Simulation summary

According to r2SCAN+rVV10 with HSE06 band edges, Al vacancy in AgCdAlTe3 in Cm (remark: further charges may be stable) has a unpaired electrons (charge +1) of 0.00, a unpaired electrons (charge -1) of 2, a unpaired electrons (charge -2) of 1 and a unpaired electrons (charge -3) of 0.00. According to r²SCAN, K2PtCl6-type K2SiH6 has an energy to give off H2 of 0.55 eV per molecule and a mass that the first step gives off as H2 of 3.59 %. At the r2SCAN+rVV10 level, amorphous Si80Ca20 oxynitride with 52% N (remark: a learned potential made the glass; this method failed its lab check; its conductivities tend to be low) shows a Allen-Feldman thermal conductivity at 300 K of 1.02 W/(m K) and a thermal diffusivity at 300 K of 0.508 mm²/s. According to PET-OMAD-S (machine-learned potential), a neutral Ti vacancy in Ti2NbAl3 in Cmmm (36-atom cell, from the pure elements) has a formation energy of 2.1 eV. According to r2SCAN+rVV10 with HSE06 band edges, lithium incorporated on the magnesium sublattice (Li_Mg) in cubic magnesium zinc selenide Mg3ZnSe4 in P-43m (remark: further charges may be stable) has a zero phonon line (electron capture at charge 0) of 2.36 eV, a relaxation energy (electron capture at charge 0) of 0.65 eV, a mean phonon energy (electron capture at charge 0) of 26 meV, a lower bound on the Huang Rhys factor (electron capture at charge 0) of 24.9, a classical barrier to nonradiative capture (electron capture at charge 0) of 1.11 eV and an emission peak if radiative (electron capture at charge 0) of 1.71 eV. According to r2SCAN + spin-orbit coupling, CB electrons in hexagonal dysprosium gold germanide DyAuGe in P63mc (remark: The undoped crystal's own electrons and holes change the coefficient by 10 μV/K or more up to 10²¹ per cm³ at 300 K, up to 10²¹ at 600 K and up to 10²¹ at 900 K, and the second set's often at heavier doping and lower temperature too. Those values hang on the overlap, and on giving electrons and holes the same relaxation time. r2SCAN can close a real gap. In the DFT code and without spin-orbit coupling, HSE06 gives these bands no gap) has a Seebeck coefficient at 600 K (doping 1e+18 per cm³) of -27 μV/K, a Seebeck coefficient at 600 K (doping 1e+19 per cm³) of -28 μV/K, a Seebeck coefficient at 600 K (doping 1e+20 per cm³) of -41 μV/K and a Seebeck coefficient at 600 K (doping 1e+21 per cm³) of -87 μV/K. At the r2SCAN with HSE06 band edges level, Rh2P in contact with 4H-SiC (000-1) (remark: this method failed its lab check) shows an electron barrier of 1.16 eV and a hole barrier of 1.97 eV. According to rVV10, an ultrathin sheet of rhombohedral Th2S2SeH2 in R-3m (2-layer stack) has a surface electron affinity of 4.6 eV. At the r2SCAN and r2SCAN+rVV10 level, MgGa2Se4 in I-4 shows a largest Pockels coefficient of 3.45 pm/V, a largest n3r of 49.6 pm/V and a largest n3r over the permittivity along the field of 5.77 pm/V. At the r2SCAN-L level, cubic inverse perovskite Ca3GeO (under 4 GPa pressure) shows a volume of 20 Å³ per atom. Measurements on Ca3GeO (Pm-3m) at ambient pressure find a volume of 21.14 Å³/atom (diffraction). At the r2SCAN with HSE06 band edges level, P on Si's site in thortveitite (Sc2Si2O7) in C2/m shows an emission width at 300 K (hole capture at charge 0) of 0.69 eV. At the r2SCAN+U shifted to the HSE06 gap level, trigonal GdFePoO6 in P-31c shows a refractive index at long wavelengths of 2.11, an electronic permittivity of 4.46, a refractive index at 589 nm of 2.20, a birefringence at long wavelengths of 0.107, a birefringence at 589 nm of 0.123 and an onset of direct absorption at 1 per μm of 3.11 eV. At the B3LYP level, Zn15SiO16 in Cm shows a volume of 12 Å³ per atom. At the r2SCAN+rVV10 level, Sr2HgBi2 in Cmc21 shows a permittivity at 633 nm (ε1) of 19 and a permittivity at 633 nm (ε2) of 15. At the r²SCAN level, NpCu5Al7 in Imm2 shows a net magnetic moment of 0.0 μB per atom. According to GGA-PBEsol, V2ZnO in Cmcm has a volume of 11 Å³ per atom. According to r²SCAN, orthorhombic V12Ge3Si in Pmmm has a mean Bader basin volume (V) of 11.5 Å³, a mean Bader basin volume (Ge) of 18.2 Å³ and a mean Bader basin volume (Si) of 17.5 Å³. According to r²SCAN, Sc4Pd2PtAg in R-3m has a computed band gap of 0.0 eV. At the r2SCAN+rVV10 level, C3H9Br2N in P21/c shows a shear modulus of 5.3 GPa, a Young's modulus of 13.9 GPa, a Poisson ratio of 0.32, a density of 2.21 g/cm³, a hydrostatic bulk modulus of 12.8 GPa and a universal anisotropy index of 0.49. According to r2SCAN+rVV10 with HSE06 band edges, orthorhombic PbZrO3 (001) with a cubic MgO (100) overlayer has a valence offset (film less substrate) of -0.520 eV and a conduction offset (film less substrate) of 2.64 eV. According to HSE, cubic iron germanide Fe13Ge3 in Pm-3m (-3% [111] uniaxial strain) (remark: doubtful) has a volume of 12 Å³ per atom. At the r2SCAN with HSE06 band edges level, Zr on Y's site in YMgInS4 in Imma (in the growth that favours it most) (remark: further charges may be stable) shows a formation energy with Fermi level at valence band top (charge +1) of -1.78 eV and a formation energy with Fermi level at valence band top (charge 0) of -0.08 eV. At the PET-OMat-S (machine-learned potential) level, orthorhombic LaRuIrAsP in C222 shows a formation energy of -0.9 eV per atom. According to GGA-PBE, B11 TiAu in P4/nmm has a formation energy of -0.4 eV per atom.